Dysprosium has an electron affinity of 1.5 kJ/mol. The electron affinity of ytterbium is not positive, as its atom forms no stable anion. In the gas phase, lutetium has an electron affinity of 23 kJ/mol as a free atom. Tables give the electron affinity of hafnium as 17 kJ/mol. The electron affinity of tantalum is 32 kJ/mol. The electron affinity of tungsten is 79 kJ/mol.